- V3Mn2Ru in P4/mmm, no. 123: r²SCAN wavelength (dip in reflectance) 480 nm, reflectance (dip in reflectance) 50 %
- Ni3CoSe4 in P-43m, no. 215: r²SCAN site moments (Ni) -0.07 μB, site moments (Co) 1.67 μB
- AmICl in Pnma: r2SCAN+rVV10 shifted to the HSE06 gap refractive index at long wavelengths 2.25, electronic permittivity 5.06, refractive index at 589 nm 2.42, birefringence at long wavelengths 0.053, birefringence at 589 nm 0.097, onset of direct absorption at 1 per μm 2.26 eV
- AlB2-type chromium diboride in P6/mmm, no. 191: GGA-PBEsol volume 7.4 Å³ per atom [expt.: volume 7.82 Å³/atom (diffraction)]
- VSeCl in C2/m, no. 12, at the lattice parameters of VSCl: rVV10 (remark: without LO-TO splitting) top optical phonon 380 cm⁻¹
- In2(CN2)3 in R-3c, no. 167, P(N), assuming phase equilibrium with the bulk decomposition products: r2SCAN with HSE06 band edges (remark: further charges may be stable) formation energy with Fermi level in mid gap 3.37 eV
- CaPdF6 in R-3, no. 148, electron transport: HSE06+SOC (remark: The electrons are so heavy that they may hop rather than move in bands, which the calculation assumes) Seebeck coefficient at 300 K (doping 1e+18 per cm³) -812 μV/K, Seebeck coefficient at 300 K (doping 1e+19 per cm³) -614 μV/K, Seebeck coefficient at 300 K (doping 1e+20 per cm³) -416 μV/K, Seebeck coefficient at 300 K (doping 1e+21 per cm³) -222 μV/K
- InAlPSb in R3m: PET-OMat-S (machine-learned potential) lowest optical phonon at the zone centre (negative if imaginary) 35.10 cm⁻¹
- Ni2VGa in I4/mmm, no. 139: r²SCAN largest spin moment within a sphere 1.07 μB
- CsRbHfMoN4 in P2_13, no. 198: r²SCAN bulk modulus 63 GPa
- Mg2NbN3 in Cmc2_1, no. 36: r2SCAN+SOC valence spin splitting 8 meV, conduction spin splitting 0.00 meV
- Li2Cu2US4 in C2/m, no. 12: r²SCAN electron density of states mass 6.5 m_e, effective density of conduction states at 300 K 4.2e+20 per cm³, distance to the next conduction band of its spin 0.09 eV, hole mass 1.4 m_e, hole density of states mass 3.8 m_e, effective density of valence states at 300 K 1.9e+20 per cm³
- Y2Sc3 (110) surface in I4/mmm, no. 139, 7.1 Å slab: AM05 work function 2.18 eV
- Ba2Sn3O8 in C2/m, no. 12, +0.75% (001) biaxial strain: HSE06 lowest optical phonon at the zone centre (negative if imaginary) 97.55 cm⁻¹
- Sn4GeSe6 in C2/m, no. 12: r²SCAN volume 26.7 Å³ per atom
- TiIrZn in P-3m1, no. 164: r2SCAN+DMFT at 600 K with a fixed double counting, paramagnetic paramagnet's gap by DMFT 0.0 eV, mass enhancement by DMFT 1.06, electronic heat capacity coefficient γ by DMFT, per formula unit 1.5 mJ/(mol K²), largest instantaneous local moment along one axis by DMFT 1.57 μB, paramagnet's largest lasting local moment along one axis by DMFT 0.06 μB
- Ag6Zn2Ga in C2/c, no. 15: r²SCAN states at the Fermi level 0.26 per eV per atom
- TiS2 (titanium disulfide) in P6_3/mmc, no. 194: r2SCAN+rVV10 volume 21.1 Å³ per atom [expt.: TiS2 (C2/m): volume 39.12 Å³/atom (diffraction)]
- RbDy2CuSe4 in Cmcm: r2SCAN+rVV10 quadrupole coupling size (Cu) 13.7 MHz, highest NQR line (Cu) 7.83 MHz
- bixbyite In2O3 in Ia-3, C on O's site next to C on O's site: r²SCAN (remark: a level of C_O–C_O may be missing) transition level above valence band (+4/+2) 0.58 eV
- Co2Ni3Al2 (001) surface in C2/m, no. 12, 11.2 Å slab: GGA-PBEsol net moment 0.50 μB per atom
- Mn3F8 in Cc: r2SCAN+U+rVV10 net moment 1.18 μB per atom
- BaGeTeO6 in P-31c, no. 163, electron transport: r2SCAN+SOC Seebeck coefficient at 900 K (doping 1e+18 per cm³) -553 μV/K, Seebeck coefficient at 900 K (doping 1e+19 per cm³) -356 μV/K, Seebeck coefficient at 900 K (doping 1e+20 per cm³) -173 μV/K
- CuCrSe2 (copper chromium diselenide) in R3m, no. 160: r²SCAN elastic constant (C11) 128 GPa, elastic constant (C12) 48.9 GPa, elastic constant (C13) 59.2 GPa, elastic constant (C33) 172 GPa, elastic constant (C44) 31.4 GPa, elastic constant (C14) -6.1 GPa
- CaB2C2 in I4/mcm, no. 140, vanadium substitutional on Ca: r2SCAN with HSE06 band edges unpaired electrons (charge +1) 2, unpaired electrons (charge 0) 3
- HfVCAs in P-3m1, no. 164: r²SCAN wavelength (dip in reflectance) 410 nm, reflectance (dip in reflectance) 39 %
- La2PdSb2 in P63mc: r2SCAN+rVV10 bulk modulus 73 GPa
- La2Au4Sn3Ge in P-4m2, no. 115: r²SCAN states at the Fermi level per eV per atom of its element (Ge 4p) 0.34
- HfZr3C4 in Pm-3m, (110) surface, ending in half a plane of Zr2C2 over HfZrC2: r²SCAN outer atoms move out from slab middle (Zr) -0.18 Å, outer atoms move out from slab middle (C) -0.20 Å
- Rb3BiSb2O6 in P-3m1: r²SCAN nearest neighbours (Sb–O) 1.94 Å, nearest neighbours (Bi–O) 2.35 Å, nearest neighbours (Rb–O) 2.99 Å
- NbBSe in R-3m, no. 166: r2SCAN+D3(BJ) lattice constant a 3.238 Å, lattice constant c 29.66 Å, density 6.758 g/cm³, mean distance to the nearest neighbour 2.294 Å, shortest distance from Nb to its first shell of neighbours 2.428 Å, longest distance from Nb to its first shell of neighbours 2.586 Å
- RuNi2Al3 in P-3m1, no. 164: HSE03 density of states within about 0.2 eV of the Fermi level 0.386 states/eV per atom